Calculations on CaSiN2 [I-42d] with MACE-MPA-0 (machine-learned potential) yield a bulk modulus B of 134 GPa.
Calculations on Sr2GeSe2S2 [Ama2] with r2SCAN+rVV10 and r2SCAN yield a frequency of the most intense Raman mode of 247 cm⁻¹, a Raman peak area percent (strongest line) of 27, a Raman scattering efficiency of the most intense mode of 910 ×10⁻⁹ per cm per sr, a total Raman scattering efficiency S of 3400 ×10⁻⁹ per cm per sr and a mean optical dielectric constant of 5.16.
Calculations on Sc2GaSn3 [I41/amd] with r²SCAN yield a Vzz(Sc) of 0.22 ×10²¹ V/m², a scandium electric field gradient (EFG) asymmetry parameter of 0.18, a Sc quadrupolar coupling magnitude of 1.17 MHz, a highest nuclear quadrupole resonance frequency of scandium of 0.251 MHz, a Vzz(Ga) of 0.28 ×10²¹ V/m² and a gallium electric field gradient (EFG) asymmetry parameter of 0.00.
With r²SCAN, we obtain for a disordered solid solution of (GaxAl1−x)2O3 (x = 0.25) [C2/m] a formation energy of -2.98 eV atom⁻¹.
Calculations on n-type conduction in Ba3Cu2Sc2O5S2 [I4/mmm] with HSE06+SOC yield a thermopower at 600 K for a doping level of 1e+18 cm⁻³ of -491 uV/K, a thermopower at 600 K for a doping level of 1e+19 cm⁻³ of -295 uV/K and a thermopower at 600 K for a doping level of 1e+20 cm⁻³ of -116 uV/K.
Calculations on Mg2ZrRh3 [P-3m1] with r²SCAN yield a bulk modulus B of 150 GPa.
Calculations on K2SmMoO4(PO4) [Ibca] (at 300 K) with r²SCAN yield a cutoff frequency for 90% of the phonon heat transport of 841 cm⁻¹.
With HSE06, we obtain for a slab cut parallel to the (100) plane of HfTa2Al2 (thickness ≈ 11 Å, indices referred to the ordered cell) a density of states N(E) averaged over approximately EF ± 0.2 eV of 0.608 states/eV per atom.
Calculations on GdNbO4 [C2/c] with r²SCAN yield an AFM ordering temperature (TN) of 2.1 K, a T_MFA of 3.4 K, an asymptotic Curie temperature of -3.7 K, a width of the magnon spectrum of 0.25 meV, a speed of the fastest magnons of 0.11 km s⁻¹ and a lowest spin-wave speed c_min of 0.07 km s⁻¹. Experiment gives it a Néel temperature of 1.67 K.
With r²SCAN, we obtain for Sc10PdAg3 [P63/mmc] an Im ε_inter at ħω = 3 eV of 9.7 and an Im ε_inter at ħω = 5 eV of 5.5.
With r²SCAN, we obtain for NaGaOS [Pmc21] an energy above hull (E_hull) of 0.0 meV/atom, a cohesive energy of 4.04 eV atom⁻¹ and a mass density of 3.21 g cm⁻³.
With r2SCAN+rVV10, we obtain for Na3SbS2Se2 [Fmm2] an average volume per atom of 24.3 Å3/atom.
Calculations on Ca4PdZn [P4/mmm] with r²SCAN yield a Ca 3d contribution to N(EF) in states per eV per Ca atom of 0.55, a Pd 4d contribution to N(EF) in states per eV per Pd atom of 0.050 and a Zn 3d contribution to N(EF) in states per eV per Zn atom of 0.006.
With r2SCAN+U, we obtain for Cs3U2O7 [Cmcm] an energy above hull (E_hull) of 25 meV/atom and a mass density of 7.09 g cm⁻³.
With r²SCAN, we obtain for Nb2MoPd [P4/mmm] a ħω_p (intraband, unscreened) of 5.42 eV, a smallest eigenvalue of the unscreened plasma frequency tensor of 5.08 eV, a lowest plasmon energy of 11.41 eV, a solar absorptance at zero transmittance of 37 %, a visible transmittance T_vis at a film thickness of 10 nm of 12 % and a width of the photon-energy range with hyperbolic dispersion of 0.00 eV.
With SCAN0, we obtain for NaCaLaBr6 [P3] a calculated minimum vertical band gap of 6.088 eV.